According to HSEsol, wurtz-stannite CdLi2S4Si has a calculated smallest direct gap of 3.89 eV, a ρ_calc of 2.91 g/cm³ and an E_compound − E_competing phases of -33 meV per atom. In the lab, CdLi2S4Si (Pmn21) shows a band gap of 3.76 eV and a density of 2.88 g/cm³ (orthorhombic, X-ray density).

According to r²SCAN, ordered In0.5Ga0.5S (space group C2/m, monoclinic) has a ρ_calc of 4.22 g/cm³, an E_compound − E_competing phases of 172 meV per atom, a cohesive energy of 3.36 eV/atom and a D(E_F) of 0.19 per eV per atom.